First-principles data

r²SCAN gives rock-salt holmium mononitride a mean atomic volume of 14 A^3/atom. When it is measured, the volume is 14.47 Å³/atom (diffraction).
r²SCAN predicts that La3Ru2B2N3 (I4/mmm) has an imaginary part of the interband dielectric function at 3 eV of 9.8 and an imaginary part of the interband dielectric function at 5 eV of 6.1.
r²SCAN gives K6TcF12 (P-1) an energy separation to the next valence band of the same spin of 0.04 eV and an energy offset to the valence-band maximum of the other spin channel of 0.06 eV.
r²SCAN gives SnGeAs2 (I-42d) a relative total energy ΔE in the α-NaFeO2 structure of -94 meV atom⁻¹.
r²SCAN gives the neutral Va_{Ni} defect in Sc3NiSi3 (C2/m) (Ni-rich limit) a ΔE_f without atomic relaxation of 2.23 eV and a ΔM_tot of 0.0 μ_B.
r²SCAN+U gives ZnCrPuO6 (P-31c) a calculated band gap of 0.8 eV.
r²SCAN with HSE06 band edges predicts that the Ba_{Rb} defect in RbBiCr4O14 (P21/c) (host decomposition products as atomic reservoirs) (remark: further charges may be stable) has a formation energy in the +1 charge state with the Fermi level at the valence band maximum of -1.63 eV and a formation energy in the 0 charge state with the Fermi level at the valence band maximum of 0.88 eV.
r²SCAN gives AgC3O5N5 (P21/c) an electron occupation of the 2p subshell per nitrogen atom of 2.5 and a band center ε_2p − E_VBM of occupied N states of -5.77 eV.
AFQMC on cohesion (with the RPA's size correction) predicts that Mg3GaN3 (C2/m) has an AFQMC atomization energy per atom of 4.01 eV/atom and a correlation share of E_coh of 44 %.
PET-OMat-S (machine-learned potential) gives LuZr2N3 (P-3m1) a softest optical mode frequency at q = 0 (negative if unstable) of 114.9 cm-1.
r²SCAN with HSE06's shift gives amorphous hafnium lanthanum oxide (Hf0.59La0.41O1.795) (remark: a learned potential made the glass) a calculated band gap energy by the Tauc method of 5.318 eV and a refractive index at 633 nm of 2.073.
AM05 gives CaNiSi2 (P63/mmc) a mean atomic volume of 17 A^3/atom.
r²SCAN gives SrFeAl9 (P63/mmc) a reflectivity at 450 nm of 65 %, a reflectivity at 550 nm of 61 %, a reflectivity at 633 nm of 62 % and a reflectivity at 650 nm of 63 %.
TM gives trititanium aluminide (Pmmn) (remark: doubtful: it includes the strain energy of another functional's geometry) an E_f of -0.3 eV/atom. In the lab, Ti3Al (P63/mmc) shows a formation enthalpy of -100 kJ/mol, or -0.26 eV/atom.
r²SCAN gives the (12-1) surface of BeAlSiO4(OH) (P21/c) (ending in Be (out of BeO3) over 2 O, BeH, 3 O (out of BeO3) and O) a surface formation energy of 1.4 J/m^2.
r²SCAN predicts that NiPd4In (C2/m) has a single-crystal elastic constant C11 of 253 GPa, a single-crystal elastic constant C12 of 142 GPa, a single-crystal elastic constant C13 of 102 GPa, a single-crystal elastic constant C22 of 229 GPa, a single-crystal elastic constant C23 of 121 GPa and a single-crystal elastic constant C33 of 265 GPa.
r²SCAN gives Na3FeAs2 (Ibam) a mean atomic volume of 23 A^3/atom.
r²SCAN predicts that KSmF4 (Pnma) has a single-crystal elastic constant C44 of 26.3 GPa, a single-crystal elastic constant C55 of 35.4 GPa and a single-crystal elastic constant C66 of 39.2 GPa.
r²SCAN+rVV10 gives Na3HoCl6 (P21/c) a square root of the per-axis mean-square displacement (MSD) of Na at 0 K of 0.081 Å, a square root of the per-axis mean-square displacement (MSD) of Ho at 0 K of 0.040 Å and a square root of the per-axis mean-square displacement (MSD) of Cl at 0 K of 0.066 Å.
Boltzmann equation in r²SCAN gives Sc2GeS (I41/amd) (temperature: 300) a mean relative phonon linewidth at 300 K (r2SCAN) of 0.5 % and a fraction of the phonon thermal conductivity carried by interband tunneling at 300 K (r2SCAN BTE) of 2.19 %.
r²SCAN gives TaCuSi (Imma) a CIE L* of 77, a CIELAB red-green coordinate a* of -1, a b* of 2 and a metric chroma C*_ab of 2.
r²SCAN shifted to the HSE06 gap predicts that BaCu2O4 (I41/a) has a calculated excess of the optical onset over the energy gap of 0.03 eV, an optical absorption edge at 10 μm⁻¹ (direct transitions only) of 2.30 eV, a 589 nm absorption coefficient due to k-conserving transitions of 0.00 per μm and a limiting efficiency of a 0.5-micrometre-thick solar cell based on the direct absorption spectrum of 17.1 %.
GGA-PBEsol gives beta-zinc tetraborate a Debye temperature derived from elastic moduli of 960.7 K.
r²SCAN predicts that CrP2 (C2/m) has a first-neighbor distance r(P–P) of 2.18 Å and a nearest-neighbour Cr–P distance of 2.33 Å.